The electron affinity is 23 kJ/mol for Lu, 17 kJ/mol for Hf, 32 kJ/mol for Ta and 79 kJ/mol for W.